Within r2SCAN+rVV10, YRbPo2 (space group R-3m) is found to have a hole effective mass in the ab plane of 0.33 m_0 and a m*_h,∥c of 2.1 m_0.
Within DFT (r2SCAN), CoNi (space group Pmmn) is found to have a cell volume per atom of 10.6 Å³/atom.
Within DFT (r2SCAN), ordered BaSn0.5Ge1.5 (space group Fmmm) is found to have a cell volume per atom of 30.8 Å³/atom.
LiAuF4 (lithium tetrafluoroaurate) (space group C2/c) was studied in hybrid DFT (HSE06), where its computed minimum direct energy gap equals 4.35 eV, its computed electronic band gap E_g with SOC included equals 4.29 eV and its computed smallest same-k valence-to-conduction gap with SOC equals 4.29 eV.
Within DFT (r2SCAN), IrSc6O12 (space group R-3) is found to have a crystal density of 5.06 g/cm3, an energy relative to the most stable decomposition products of 4 meV/atom and a cohesion energy of 6.63 eV per atom.
MoKOCl2F3 (space group P-1) was studied in hybrid DFT (HSE06), where its computed minimum direct energy gap equals 3.13 eV.
InAl3P4 (space group P-43m) was studied in hybrid DFT (HSE06), where its computed minimum direct energy gap equals 2.41 eV and its computed electronic band gap E_g with SOC included equals 2.38 eV.
Within r2SCAN+U, V2TiCrO6 (space group R3) is found to have a maximum sphere-projected spin moment of 2.39 μ_B.
C14H18N2OS (space group P-1) was studied in r2SCAN+rVV10, where its avg. Bader charge (C) equals 0.18 e, its avg. Bader charge (H) equals 0.07 e, its avg. Bader charge (O) equals -1.22 e, its avg. Bader charge (N) equals -1.33 e and its avg. Bader charge (S) equals -0.01 e.
V2GaO6 (space group Cm) was studied in r2SCAN+U, where its crystal density equals 3.97 g/cm3.
Within r2SCAN+rVV10 shifted to the HSE06 gap, C20H22CdN8O6 (space group P-1) is found to have a computed onset–gap separation (E_onset − E_gap) of 0.08 eV, a direct-transition absorption onset at α = 10 × 10⁴ cm⁻¹ of 2.92 eV, a coefficient of direct absorption for 589 nm light of 0.00 per μm and an ideal PCE at 0.5 μm absorber thickness (direct transitions only) of 4.9 %.
Within r2SCAN+rVV10 and r2SCAN, NbOBr3 (niobium oxytribromide) (space group P-421m) is found to have an α_e of 3.53, an electron polaron binding energy of 192 meV, a Fröhlich coupling constant α for holes of 2.71, a stabilisation energy of the hole polaron of 127 meV and an average LO phonon energy of 50 meV.
cubic boron arsenide ((110) in-plane biaxial strain of +1%) was studied in DFT (r2SCAN), where its cell volume per atom equals 13.9 Å³/atom. Measurements on unstrained BAs (F-43m) find a volume of 13.63 Å³/atom (diffraction).
Ag2YSbSe4 (space group P2/m) was studied in DFT (r2SCAN), where its band gap pressure coefficient equals -49.4 meV/GPa, its computed dE_g/d ln V equals 3.01 eV, its computed direct band gap deformation potential ∂E_g,dir/∂ln V equals 0.22 eV and its bulk modulus B equals 60.9 GPa.
Within r2SCAN with HSE06 band edges, interstitial O in HfGe2O6 (space group C2/c) (in the growth that favours it most) (remark: further charges may be stable) is found to have an energy of formation for net charge +2 with the electron chemical potential at the VBM of -0.23 eV, an energy of formation for net charge +1 with the electron chemical potential at the VBM of 1.25 eV, an energy of formation for net charge 0 with the electron chemical potential at the VBM of 2.80 eV, an energy of formation for net charge -1 with the electron chemical potential at the VBM of 6.04 eV and an energy of formation for net charge -2 with the electron chemical potential at the VBM of 9.27 eV.
Within hybrid DFT (HSE06), UNiBa2O6 (space group Fm-3m) is found to have a computed minimum direct energy gap of 3.18 eV.
C29H29NO8S2 (space group P1) was studied in r2SCAN+rVV10, where its bulk modulus K equals 12 GPa.
Within optB88-vdW, CdKPO4 (space group I-4) is found to have an electron band mass of 0.54 m_0.
Within r2SCAN+rVV10 and r2SCAN, ZrP2S6 (space group Fdd2) is found to have a Fröhlich coupling constant α for holes of 2.03, a stabilisation energy of the hole polaron of 79 meV, a hole polaron effective mass of 2.6 m_0 and an average LO phonon energy of 38 meV.
a cubic TbHg (100) contact to hexagonal ZnO (10-10), coincidence cell 2 was studied in r2SCAN+rVV10 with HSE06 band edges (remark: this method failed a lab check: a barrier's change between two metals on one substrate; 4f levels left out), where its electron barrier height equals -0.257 eV and its hole barrier height equals 2.78 eV.
Cu2La2O5 (space group C2/m) was studied in DFT (r2SCAN), where its mean-field transition temperature T_MF equals 411 K, its Weiss constant θ equals -314 K, its total magnon bandwidth W_mag equals 353 meV and its maximum magnon velocity v_max equals 210 km s⁻¹.
Within DFT (r2SCAN), ZrYPSe (space group R3m) is found to have a reflectivity for light of wavelength 450 nm of 27 %, a reflectivity for light of wavelength 550 nm of 31 %, a reflectivity for light of wavelength 633 nm of 44 % and a reflectivity for light of wavelength 650 nm of 46 %.
Rh2Sc7S2 (space group Imm2) was studied in DFT (r2SCAN), where its reflectivity for light of wavelength 450 nm equals 34 %, its reflectivity for light of wavelength 550 nm equals 40 %, its reflectivity for light of wavelength 633 nm equals 49 % and its reflectivity for light of wavelength 650 nm equals 50 %.
Within DFT (PBE), TiCl4 (titanium tetrachloride) (space group P21/c) is found to have a cell volume per atom of 41.5 Å³/atom. When TiCl4 (P21/c) is measured, the volume is 29.62 Å³/atom (150 K, diffraction).